## P4/nmm SmSF(001) on P63/mmc MoS2(0001)
r2SCAN+rVV10 with HSE06 band edges results
remark: 4f levels left out
valence band lineup (SmSF measured from MoS2): -1.52 eV
conduction band lineup (SmSF measured from MoS2): -0.929 eV

## Ba2BiFeO6 (Fm-3m)
r2SCAN+U results
max. atomic moment: 3.93 μ_B
Js: 0.00 T
magnetic energy difference ΔE = E_other − EFM (lowest-energy other order): -127 meV per magnetic atom

## Fe7Co (Im-3m)
PBEsol+DMFT at 600 K with a fixed double counting results
DMFT magnetic-ion character of the band-edge states (lesser of the two edge values, 0 if there is no gap or a broad band defines it): 0.00 %
average long-lived magnetic moment of the Fe atoms from DMFT: 1.91 μ_B

## Ag3TaS4 (P-43m), Ag antisite on the Ta site (Ag_Ta)
HSE06 results
remark: further charges may be stable
transition level ε(+/0) measured from the VBM: 0.05 eV
donor ionization energy (+/0): 2.73 eV
acceptor ionization energy (0/-): 1.02 eV
transition level ε(0/-) measured down from the CBM: 1.76 eV
transition level ε(-/2-) measured from the VBM: 1.95 eV
transition level ε(-/2-) measured down from the CBM: 0.83 eV

## BaCa5Te6 (C2/m), Ca self-interstitial (Ca_i), in the growth limit that most favours this defect
r2SCAN+rVV10 with HSE06 band edges results
remark: further charges may be stable
energy of defect formation with the Fermi level at the gap centre: 1.19 eV

## MoSi2-type Ti2Pd (I4/mmm)
r2SCAN results
cell volume per atom: 15.9 Å³/atom
measured: volume 16.00 Å³/atom (diffraction)

## cobalt phosphoselenide (P213)
r2SCAN results
ΔHf: -0.44 eV per atom

## Sc6Sn2Ge (P-62m)
r2SCAN results
interband imaginary permittivity ε″ at 3 eV: 11
interband imaginary permittivity ε″ at 5 eV: 9.1